tetragonal Li2WS4 (I-42m) by vdW-DF-cx => atomic volume 24.2 Å3/atom
tetragonal Na2LiUO4 (I4/mmm) by r2SCAN+U => atomic volume 13.0 Å3/atom
rhombohedral Hg3ZnSTe3 (R3m) by DFT-PBEsol => atomic volume 30.6 Å3/atom
tetragonal MgPd5Si (P4/mmm) by DFT-r2SCAN => atomic volume 15.3 Å3/atom
trigonal InGa3Te3S (P3m1), -1% (0001) biaxial strain by rVV10 => atomic volume 30.3 Å3/atom
cubic Rb2TiTeO6 (Fm-3m) by DFT-r2SCAN => atomic volume 12.5 Å3/atom
FeCo3 (P-6m2) by OFR2 => atomic volume 10.7 Å3/atom
cubic FeCoAlSi (F-43m) by DFT-r2SCAN => atomic volume 10.7 Å3/atom
orthorhombic rubidium tetrachlorocuprate (Cmce) by DFT-PBEsol => atomic volume 27.4 Å3/atom; vs lab value: volume 28.70 Å³/atom (diffraction)
B0.933Ir0.067As (F-43m), configurationally random alloy by DFT-r2SCAN => atomic volume 14.2 Å3/atom
wurtzstannite copper cadmium germanium sulfide by r2SCANh => atomic volume 19.8 Å3/atom; vs lab value: volume 19.85 Å³/atom (diffraction)
LaY2Rh (Pnma) by DFT-r2SCAN => atomic volume 28.8 Å3/atom
Al4As3Sb (R3m) by MACE-MPA-0 (machine-learned potential) => atomic volume 24.7 Å3/atom
triclinic SrMoW5S8 (P1) by DFT-PBEsol => atomic volume 18.4 Å3/atom
Ca2CdO3 (Immm) by DFT (LDA) => atomic volume 13.0 Å3/atom
orthorhombic LiTl2AsS4 (Fddd) by r2SCAN+rVV10 => atomic volume 25.9 Å3/atom
monoclinic Ra2Am(BO3)2 (C2/m) by DFT-r2SCAN => atomic volume 15.6 Å3/atom
MoNiCu (P-6m2) by DFT-r2SCAN => atomic volume 12.3 Å3/atom
hexagonal Ni3AuIn2 (P6/mmm), -2.4% (0001) biaxial strain by DFT (LDA) => atomic volume 15.3 Å3/atom
monoclinic AlBiSe (P2_1/m) by r2SCAN+rVV10 => atomic volume 29.9 Å3/atom
trigonal Ti36B (P-3m1), spin-paired calculation by DFT-r2SCAN => atomic volume 17.1 Å3/atom
tetragonal VCr7 (I4/mmm) by DFT-r2SCAN => atomic volume 12.9 Å3/atom
cubic BaAu3Si (Pm-3m) by DFT-PBEsol => atomic volume 23.6 Å3/atom
rhombohedral AgMnSe2 (R3m) by DFT-r2SCAN => atomic volume 21.8 Å3/atom